{"formula": "sodium lutetium selenide (NaLuSe2)", "sg": "R-3m, No. 166", "xc": "r²SCAN", "formation energy from the elements [eV per atom]": -1.94}
{"formula": "indium gallium sulfide (InGaS2)", "case": "atomically thin sheet, bilayer, parallel stacking, S over S", "xc": "r2SCAN+D3(BJ)", "remark": "doubtful", "electron affinity [eV]": 4.79}
{"formula": "rhombohedral GeSe", "sg": "R3m, No. 160", "case": "atomically thin sheet, 1L", "xc": "rev-vdW-DF2", "cleavage energy [J m-2]": 0.48}
{"formula": "Th2Ta5N9", "sg": "P4/mmm", "xc": "r²SCAN", "average volume per atom [A^3/atom]": 13.1}
{"formula": "sodium tantalum nitride (NaTa3N4)", "sg": "P-3m1, No. 164", "xc": "PBE", "ρ_calc [g/cc]": 11.34, "energy relative to competing phases [meV per atom]": 131, "atomisation energy per atom [eV per atom]": 6.71, "density of states at the Fermi level [per eV per atom]": 0.05}
{"formula": "Ba3V2O8", "sg": "R-3m", "xc": "r2SCAN, averaged at 300 K", "⟨mh*⟩ [m_e]": 3.72}
{"formula": "Pt9B", "sg": "P-31m", "xc": "r²SCAN", "ρ_calc [g/cc]": 20.01, "atomisation energy per atom [eV per atom]": 5.79, "density of states at the Fermi level [per eV per atom]": 1.15}
{"formula": "calcium germanide (Ca7Ge)", "sg": "Fm-3m, No. 225", "xc": "PBE", "ρ_calc [g/cc]": 2.01, "energy relative to competing phases [meV per atom]": 222, "atomisation energy per atom [eV per atom]": 2.15, "density of states at the Fermi level [per eV per atom]": 1.17}
{"formula": "niobium cobalt antimonide (Nb3Co4Sb4)", "sg": "P-43m, No. 215", "xc": "PBE", "magnetic moment per atom [μB per atom]": 0.08}
{"formula": "MgHg3Se4", "sg": "R3m", "xc": "r2SCAN+rVV10", "calculated band-gap energy [eV]": 0.00}
{"formula": "thallium tantalum sulfide (Tl3TaS4)", "sg": "I-43m, No. 217", "xc": "r²SCAN", "CBM effective mass [m_e]": 1.17}
{"formula": "lanthanum copper zirconium oxide (La2CuZrO6)", "sg": "P21/c, No. 14", "xc": "r²SCAN", "ρ_calc [g/cc]": 6.54, "energy relative to competing phases [meV per atom]": 33, "atomisation energy per atom [eV per atom]": 6.59}
{"formula": "hafnium germanide (Hf2Ge)", "sg": "I4/mcm, No. 140", "case": "+2.4% (001) biaxial strain, out-of-plane dimension fixed", "xc": "PBEsol", "remark": "doubtful", "intrinsic resistivity at 300 K [μΩ·cm]": 30.0, "expt.": "unstrained Hf2Ge (I4/mcm): resistivity 40 μΩ cm (polycrystal, 293 K, four-probe)"}
{"formula": "BiBrCl2", "sg": "Pnma, No. 62", "xc": "HSE06", "calculated band-gap energy [eV]": 3.93}
{"formula": "sodium barium iodide (NaBaI3)", "sg": "Cm, No. 8", "xc": "r²SCAN", "magnetic moment per atom [μB per atom]": 0.00}
{"formula": "gallium aluminum nitride (GaAl2N3)", "sg": "I-4m2, No. 119", "xc": "PBE", "formation energy from the elements [eV per atom]": -1.12}
{"formula": "uranium hafnium nitride (UHfN2)", "sg": "I41/amd, No. 141", "xc": "r²SCAN", "formation energy from the elements [eV per atom]": -1.66}
{"formula": "manganese iron oxide (Mn2Fe6O11)", "sg": "P1, No. 1", "xc": "r2SCAN+U", "formation energy from the elements [eV per atom]": -1.68}
{"formula": "TaMo2S5Se", "sg": "Cm", "case": "sheet, 2 layers", "xc": "PBE+D3(BJ)", "cleavage energy [J m-2]": 0.62}
{"formula": "GaAlPSb", "sg": "Pmm2", "case": "-1.2% uniaxial strain along [010]", "xc": "PBEsol on HSE06 bands with spin–orbit coupling", "electron mobility (directional average, 300 K) [cm² V⁻¹ s⁻¹]": 1499, "μn (∥ stress, 300 K) [cm² V⁻¹ s⁻¹]": 960.9, "average electron mobility perpendicular to the stress at 300 K [cm² V⁻¹ s⁻¹]": 1768, "hole mobility μh at 300 K (averaged over directions) [cm² V⁻¹ s⁻¹]": 820.6, "μh along the stress axis at 300 K [cm² V⁻¹ s⁻¹]": 1259}
{"formula": "PbB2O2F4", "sg": "P1", "xc": "r²SCAN", "remark": "without LO-TO splitting", "highest phonon wavenumber at q = 0 (without LO–TO splitting) [cm^-1]": 1183}
{"formula": "rhombohedral KNbO3", "sg": "R3m, No. 160", "xc": "DD-r2SCANH with spin-orbit coupling", "calculated band-gap energy [eV]": 4.33}
{"formula": "rubidium selenide (RbSe)", "sg": "P63/m, No. 176", "xc": "r²SCAN", "minimum principal-axis plasma energy ħω_p,min [eV]": 0.16, "flat-surface absorptance averaged over the solar spectrum [%]": 77}
{"formula": "BaPt2AuGe", "sg": "P4mm", "xc": "r²SCAN", "average volume per atom [A^3/atom]": 21.2}